Calculations on rhombohedral Zr3TiN4 (space group R-3m) with DFT (PBEsol) yield a shear modulus of elasticity of 167 GPa and a modulus of elasticity of 415 GPa.
With r²SCAN+U, we obtain for orthorhombic ErCoO3 (space group Pnma) (at a temperature of 600 K) a lattice thermal conductivity (κl) along [100] of 5.3 W m-1 K-1, a κL along b of 4.9 W m-1 K-1 and a lattice thermal conductivity κl in the c direction of 5.0 W m-1 K-1.
With r2SCAN meta-GGA, we obtain for rhombohedral SrCuAu4Ga2 (space group R-3m) a worst-axis ρ0λ of 41.9 ×10⁻¹⁶ Ω m².
With r2SCAN meta-GGA, we obtain for K4Pb2S2TeSe (space group Pm) an average ε∞ of 4.721 and a polarization-averaged long-wavelength refractive index of 2.173.
With revTPSS, we obtain for DyCuGe (space group P63mc) a unit-cell edge length a of 4.212 Å and a unit cell dimension c of 7.088 Å. Measurements on it find a = 4.231, c = 7.179 Å (polycrystal, 300 K, powder XRD).
Calculations on tetragonal LaRhGa4Ge2 (space group P4/mmm) with PBEsol with the coupling to phonons yield a Sommerfeld coefficient of 9.40 mJ/(mol K²).
Calculations on rhombohedral TaMnAl (space group R-3m) with r2SCAN meta-GGA yield a net magnetization of 0.00 Bohr magnetons per atom.
Calculations on tetragonal Fe3Ir (space group I4/mmm) with r²SCAN + spin-orbit coupling yield a magneto-crystalline anisotropy energy density K_MCA of 15.5 MJ/m³, a magnetic anisotropy ΔE of 1.7 meV per magnetic atom, a μ₀H_K of 18 T, a hardness parameter κ of 2.06, a theoretical limit of the magnetic energy product (BH)_max of 913 kJ/m³ and a spin part of the magnetisation of 2.14 T.
Calculations on rhombohedral Y8C3NSe3 (space group R-3m) with r2SCAN meta-GGA yield a ħω_p (intraband, unscreened) of 2.42 eV, a smallest principal Drude plasma energy ħω_p of 2.00 eV, an energy of the lowest plasmon mode of 13.34 eV, a solar absorptance of an opaque sample of 69 %, a VLT (10 nm film) of 48 % and a hyperbolic bandwidth of 0.00 eV.
With r²SCAN+rVV10, we obtain for KNa2BiBr6 (space group R3) a K 3p electron count per atom (filled states) of 6.0, a K 3p-band center vs. VBM (occupied states) of -11.86 eV, a Bi 6s electron count per atom (filled states) of 2.0, a Bi 6s-band center vs. VBM (occupied states) of -9.11 eV, a Bi 6p electron count per atom (filled states) of 2.0 and a Br 4p electron count per atom (filled states) of 5.6.
With r²SCAN+U, we obtain for orthorhombic LaCe2UO8 (space group Pmmm) an O 2p electron count per atom (filled states) of 4.6 and an O 2p-band center vs. VBM (occupied states) of -3.06 eV.
Calculations on BeF2(10-10) on trigonal GeO2(10-11) with r²SCAN+rVV10 yield a shortest interfacial contact distance of 1.48 Å.
With MACE-MPA-0 (machine-learned potential), we obtain for D019 WIr3 (space group P63/mmc) a heat of formation of -0.35 eV atom⁻¹.
Calculations on tetragonal Zr2Al (space group I4/mcm) (+4.5% [100] uniaxial strain) with EAM (force field) yield a cell volume per atom of 21.4 Å^3/atom.
With r²SCAN + spin-orbit coupling, we obtain for valence-band holes in triclinic CaAg4F6 (space group P1) (remark: The undoped crystal's own electrons and holes change the coefficient by 10 μV/K or more up to 10¹⁸ per cm³ at 600 K and up to 10¹⁹ at 900 K, and the second set's often at heavier doping and lower temperature too. Those values, of which some even have their sign reversed, hang on the gap, and on giving electrons and holes the same relaxation time. r2SCAN usually makes a gap too narrow. HSE06 gives these bands a gap of 2.35 eV; The holes are so heavy that they may hop rather than move in bands, which the calculation assumes) a thermopower at 300 K for a doping level of 1e+18 cm⁻³ of 786 uV/K, a thermopower at 300 K for a doping level of 1e+19 cm⁻³ of 587 uV/K, a thermopower at 300 K for a doping level of 1e+20 cm⁻³ of 389 uV/K and a thermopower at 300 K for a doping level of 1e+21 cm⁻³ of 189 uV/K.
Calculations on tetragonal HfPtAuCu (space group I-4m2) with DFT (PBEsol) yield a lowest Γ-point phonon frequency excluding acoustic modes (imaginary reported as negative) of 91.84 1/cm.
Calculations on monoclinic ZrNF (space group P21/c) with GW (G0W0@r²SCAN) yield a calculated min. direct gap of 3.99 eV, a quasiparticle weight at the valence band maximum of 0.77, a quasiparticle weight at the conduction band minimum of 0.80, a calculated band gap with SOC of 3.53 eV and a calculated direct gap Eg,dir with spin-orbit coupling included of 3.99 eV.
With r2SCAN meta-GGA, we obtain for the cubic GdNi7O12(110) surface (space group Im-3) a surface energy σ of 1.79 J m-2.
Calculations on tetragonal TlAg2AlSe4 (space group I-4) with r²SCAN+rVV10 yield an energy above the hull (EAH) of 33 meV atom⁻¹, a crystal binding energy relative to isolated atoms of 3.36 eV atom⁻¹, a D_calc of 5.99 g/cc and a ΔHf (incl. SOC) of -0.454 eV atom⁻¹.
With r²SCAN+U shifted to the HSE06 gap, we obtain for tetragonal CoGaRhO4 (space group P4122) a long-wavelength refractive index of 2.18, a high-frequency relative permittivity of 4.77, a n(589 nm) of 2.25, a Δn(λ → ∞) of 0.012, a birefringence at a wavelength of 589 nm of 0.017 and a reciprocal dispersive power of 22.
Calculations on MnTe2 (space group P-3m1) with r²SCAN+rVV10 yield a shear modulus of elasticity of 14.4 GPa, a modulus of elasticity of 38.1 GPa, a Poisson's ratio (μ) of 0.32, a D_calc of 6.52 g/cc, a bulk modulus of 34.1 GPa and a universal anisotropy factor AU of 2.2. Experiment gives MnTe2 (Pa-3) a density of 6.15 g/cm³ (from lattice constant). Experiment gives MnTe2 (pyrite, Pa-3) a bulk modulus of 32.4 GPa.
Calculations on orthorhombic K2SbO2(PO4) (space group Pnma) with r2SCAN meta-GGA yield a K 3p electron count per atom (filled states) of 6.0, a K 3p-band center vs. VBM (occupied states) of -11.20 eV, a Sb 5s electron count per atom (filled states) of 0.7, a Sb 5s-band center vs. VBM (occupied states) of -8.46 eV, a Sb 5p electron count per atom (filled states) of 1.1 and a Sb 5p-band center vs. VBM (occupied states) of -4.99 eV.
Calculations on tetragonal ScMg2Ni (space group I4/mmm) with r2SCAN meta-GGA yield a cell volume per atom of 18.8 Å^3/atom.
With MS2, we obtain for tetragonal CClAs (space group I4mm) (P = 1.5 GPa) an electron band mass of 0.91 m_0.